DFT results

Pnma GeS(001) on C2/c BiVO4(010) by r²SCAN+rVV10 with HSE06 band edges => valence offset (film less substrate) 2.39 eV, conduction offset (film less substrate) 0.939 eV
rhombohedral LiPm2FeO6 in R-3 by r²SCAN+U (remark: 4f levels left out) => energy above hull 0.0 meV/atom, density 6.90 g/cm³, net moment without 4f moments 0.00 μB per formula unit
BaLa2PtO5 in P4/mbm, La vacancy, in the growth that favours it most by r²SCAN with HSE06 band edges (remark: further charges may be stable) => formation energy with Fermi level at valence band top (charge -2) 3.70 eV, formation energy with Fermi level at valence band top (charge -3) 4.53 eV
F-43m InSb(100) on a P-3m1 La2O3(0001) substrate by r²SCAN+rVV10 with HSE06 band edges => valence offset (film less substrate) 2.78 eV
orthorhombic In4SeS5 in Pmmn by r²SCAN+rVV10 => mean electron mass 0.15 m_e
orthorhombic La2NiRh in Amm2 by r2SCAN (remark: metallic, and in good metals electrons carry most of the heat) => bulk over shear modulus 4.01, longitudinal sound speed 3.41 km/s, transverse sound speed 1.48 km/s, mean sound speed 1.67 km/s, Debye temperature 174 K, minimum lattice thermal conductivity 0.44 W/(m K)
rhombohedral Zr2BiSb in R3m, -0.75% strain applied along the [0001] axis by HSE06 => calculated band gap 0.00 eV
CaRhSb2 in R3m by r²SCAN+rVV10 => colour CIELAB (L*) 72, colour CIELAB (a*) 2, colour CIELAB (b*) -6, colour CIELAB (C*) 6
monoclinic BiGaV2S6 in P21/m by r²SCAN+rVV10 => Neel temperature 155 K, mean field temperature 1020 K, Curie Weiss temperature 598 K, magnon bandwidth 501 meV, fastest magnon speed 9.4 km/s
Im-3m W(111) on P-3m1 ZrSe2(0001) by r²SCAN+rVV10 (remark: this method failed a lab check: work of separation) => work of separation 1.66 J/m²
trigonal MgZrAu2Zn2 in P-3m1 by r2SCAN => nearest neighbours (Au–Zn) 2.57 Å, nearest neighbours (Mg–Zn) 2.97 Å, nearest neighbours (Zr–Au) 2.97 Å
SrCrAsO6 in P312 by r²SCAN+U => nearest neighbours (As–O) 1.83 Å, nearest neighbours (Cr–O) 1.86 Å, nearest neighbours (Sr–O) 2.54 Å
orthorhombic La2CuInSe5 in Cmc21 by r2SCAN => elastic constant (C11) 122 GPa, elastic constant (C12) 52.4 GPa, elastic constant (C13) 44.7 GPa, elastic constant (C22) 126 GPa, elastic constant (C23) 47.4 GPa, elastic constant (C33) 101 GPa
Lu2Zr2O7 in C2/m by r2SCAN => electron Frohlich coupling 1.94, electron polaron binding 136 meV, electron polaron mass 0.73 m_e, hole Frohlich coupling 4.57, hole polaron binding 330 meV, mean longitudinal polar phonon 68 meV
Mo(110) on a B-terminated MgB2(0001) substrate by r²SCAN+rVV10 (remark: this method failed its lab check) => work of separation 6.03 J/m², work of adhesion (at most twice the metal's surface energy) 6.03 J/m², contact angle 38 degrees
ZrSnC2 in P3m1 by PET-OMAD-S (machine-learned potential) => energy of formation 0.31 eV/atom
tetragonal Ba2CaPd4Bi3 in P-4m2 by r²SCAN+rVV10 => resistivity times mean free path along worst axis 54.0 ×10⁻¹⁶ Ω m²
cubic BaSrNb2O6 in Fm-3m by PBEsol+DMFT => largest lasting moment of a d shell in the paramagnet 0.176 μB, largest instantaneous moment of a d shell 1.490 μB, mass enhancement of the quasiparticles 1.228
C10H14F3NO3S in P21 by r²SCAN+rVV10 => electron mass (along b) 21 m_e
cubic TaRuCoMg in F-43m, lattice fixed to that of TaRuCoZn by LDA => net moment 0.00 μB/atom
cubic GdCu2In in Fm-3m by r2SCAN => elastic constant (C11) 139 GPa, elastic constant (C12) 68.2 GPa, elastic constant (C44) 43.7 GPa
Ti2IrAl3 in R-3m by TM => energy of formation -0.62 eV/atom
triclinic CsYIn2I4Br2 in P1, uniaxially strained by +2% along [001], zero transverse strain by PBEsol => mean distance to the nearest neighbour 3.048 Å, shortest distance from In to its first shell of neighbours 3.262 Å, longest distance from In to its first shell of neighbours 3.466 Å
orthorhombic MgGaF5 in C2221, temp. 300 K by r2SCAN => frequency below which heat is carried (50%) 63 cm-1, frequency below which heat is carried (90%) 198 cm-1
monoclinic Pd2Au3Sn2 in C2/m, (010) surface, d_slab = 7.0 Å by HSE06 => calculated band gap 0.00 eV
triclinic BaCa(O2)2 in P-1, (001) surface, outermost layer O, subsurface Ba, from the bulk band edges by HSE06 => surface ionization energy 5.50 eV
monoclinic MgPt3Si in Cm by r2SCAN => interband ε2 (3 eV) 11, interband ε2 (5 eV) 6.5
orthorhombic SrAu3In3 in Pmmn by r²SCAN+rVV10 => volume 23.0 Å³/atom
trigonal SnGeSSe3 in P3m1 by SCAN => calculated smallest direct gap 0.708 eV
LaRh2Si2N in I4/mmm, (001) surface, ending in Si over 2 Rh and, on the other side, ending in LaN over Si by r2SCAN => mean surface energy 1.28 J/m², mean tensile surface stress averaged over directions 0.7 N/m
BaZnP2O7 in P-1 by r2SCAN => volume 13.1 Å³/atom; vs measured: volume 13.01 Å³/atom (diffraction)
GeSi3 in P-4m2, (100) surface, ending in GeSi over 2 Si, from the bulk band edges by r2SCAN => surface electron affinity 4.60 eV